Computed values

cubic ordered Cd0.125Zn0.875Se (F-43m, No. 216), H_i defect
functional: HSE
charge-state transition level (+1/-1) referenced to the VBM: 1.66 eV
charge-state transition level (+1/-1) under the CBM: 0.56 eV

orthorhombic AlPt3Ni (Cmcm, No. 63)
functional: r2SCAN + spin-orbit coupling
spin magnetization μ₀M: 0.20 T

cubic La2SrO4 (Fd-3m, No. 227), Pr_La defect, under the most favorable growth conditions for the defect
functional: r2SCAN with HSE06 band edges
ΔEf(q = 0) with the Fermi energy at the VBM: -0.05 eV

triclinic PbC4NH5S2 (P-1, No. 2)
functional: r2SCAN shifted to the HSE06 gap + spin-orbit coupling
E_onset (direct absorption, α = 1/μm): 2.84 eV
theoretical offset of the absorption onset above the band gap: 0.15 eV
E_onset (direct absorption, α = 10/μm): 2.94 eV
α at 589 nm (direct transitions only): 0.00 per μm
ideal PCE at 0.5 μm absorber thickness (direct transitions only): 6.1 %

Na2CdIrF8 (Cmmm), 193Ir Mössbauer spectrum
functional: r²SCAN
Ir Mössbauer isomer shift with respect to iridium metal: -1.62 mm/s

rhombohedral MnNiBi2O6 (R3, No. 146)
functional: r2SCAN+U
absolute difference between majority- and minority-spin VBM energies: 0.09 eV
energy of the other spin channel's band edge above the conduction band minimum: 1.41 eV

monoclinic YScO4 (Cm, No. 8), S_O defect, lattice site 2a (0.78 0 0.66), host decomposition products as atomic reservoirs
functional: r2SCAN with HSE06 band edges
ΔEf(q = +4) with the Fermi energy at the VBM: 2.78 eV
ΔEf(q = +3) with the Fermi energy at the VBM: 3.86 eV
ΔEf(q = +1) with the Fermi energy at the VBM: 7.96 eV
ΔEf(q = 0) with the Fermi energy at the VBM: 9.23 eV

marcasite-type RuAs2 (Pnnm), at 300 K
functional: r²SCAN
κL,a: 34 W/m·K
lattice thermal conductivity κl in the b direction: 34 W/m·K
lattice thermal conductivity κl in the c direction: 37 W/m·K
lab value: thermal conductivity 16 W/(m K) (polycrystal, 295 K, laser flash)

monoclinic Ba3B2S6 (C2/c, No. 15)
functional: r2SCAN+rVV10
Pugh's ductility index (B/G): 1.85
compressional wave velocity: 4.18 km/s
vt: 2.34 km/s
average acoustic velocity: 2.61 km/s
characteristic Debye temperature Θ: 261 K
theoretical minimum κL: 0.56 W/m·K

hexagonal AlPtZr (P-62c, No. 190)
functional: r²SCAN
SC gap: 0.96 meV
spread in the pairing gap Δ: 23 %
λL: 130 nm
coherence length: 23 nm
electronic specific heat coefficient γ including electron-phonon enhancement: 10 mJ/(K² mol of formula units)
density of states at the Fermi level for both spins: 0.79 per eV per atom

GaSn3 (Cmcm)
functional: r²SCAN
Ga 4s PDOS at EF (states/eV/Ga atom): 0.079
Ga 4p PDOS at EF (states/eV/Ga atom): 0.25
Sn 5s PDOS at EF (states/eV/Sn atom): 0.073
Sn 5p PDOS at EF (states/eV/Sn atom): 0.35

orthorhombic Ga2Cu5Ni (Pbam, No. 55)
functional: r²SCAN
σ_abs/V for a small spherical nanoparticle in water at λ = 400–700 nm: 21 μm²/μm³
σ_abs/V for a small spherical nanoparticle in water at λ = 700–1350 nm: 3.9 μm²/μm³

orthorhombic MnNb5 (Cmmm, No. 65)
functional: PET-OMat-S (machine-learned potential)
min. optical phonon freq. at Γ (imag. as negative): 114.1 cm^-1

orthorhombic PtNa2S2 (Cmc2_1, No. 36)
functional: HSE06+D3
theoretical smallest valence-to-conduction band separation at the same k-point: 2.86 eV
crystallographic density Dx: 5.44 g cm⁻³
E_hull (compound itself excluded from the hull): -30 meV/atom

orthorhombic ordered Ga0.5Al0.5As0.5Sb0.5 (Pmc2_1, No. 26), (010)-oriented surface, 14.4-Å-thick slab
functional: HSE
theoretical min. direct gap: 0.930 eV

triclinic Nb3Se5 (P1, No. 1)
functional: r²SCAN
modulus of elasticity in shear: 52.0 GPa
elastic modulus: 127 GPa
Poisson coefficient: 0.22
crystallographic density Dx: 6.67 g cm⁻³
K: 73.5 GPa
universal anisotropy index A^U: 0.23

tetragonal AsF5 (I4/m, No. 87)
functional: HSE
theoretical band gap: 6.72 eV

monoclinic Zn3RuSr (C2/m, No. 12)
functional: r²SCAN
volume: 19.5 Å^3/atom

monoclinic Be2ZnSe3 (Cc, No. 9)
functional: r²SCAN
Vzz at the Zn nucleus: 0.66 ×10²¹ V/m²
ηQ(Zn): 0.50
magnitude of CQ(Zn): 1.93 MHz
position of the highest-frequency peak in the zinc NQR spectrum: 0.555 MHz

monoclinic FePSe (P2_1/c, No. 14), (010)-oriented surface, terminated by PSe over Fe, from the bulk band edges
functional: r²SCAN
surface ionization potential: 5.02 eV

tetragonal CuEuSF (P4/nmm, No. 129)
functional: r²SCAN
11 component of the elastic stiffness tensor in Voigt notation: 139 GPa
12 component of the elastic stiffness tensor in Voigt notation: 40.6 GPa
13 component of the elastic stiffness tensor in Voigt notation: 56.6 GPa
33 component of the elastic stiffness tensor in Voigt notation: 108 GPa
44 component of the elastic stiffness tensor in Voigt notation: 43.7 GPa
66 component of the elastic stiffness tensor in Voigt notation: 27.8 GPa

orthorhombic ZnNa2GeO4 (Pmn2_1, No. 31)
functional: HSE
theoretical smallest valence-to-conduction band separation at the same k-point: 4.19 eV
crystallographic density Dx: 3.87 g cm⁻³

orthorhombic LaCa2Se3 (Immm, No. 71)
functional: r2SCAN+rVV10
450 nm reflectance: 13 %
550 nm reflectance: 8 %
633 nm reflectance: 9 %
650 nm reflectance: 10 %

trigonal TiSn2S3Se3 (P3m1, No. 156)
functional: RPA@r2SCAN
formation energy from the elements: -0.78 eV/atom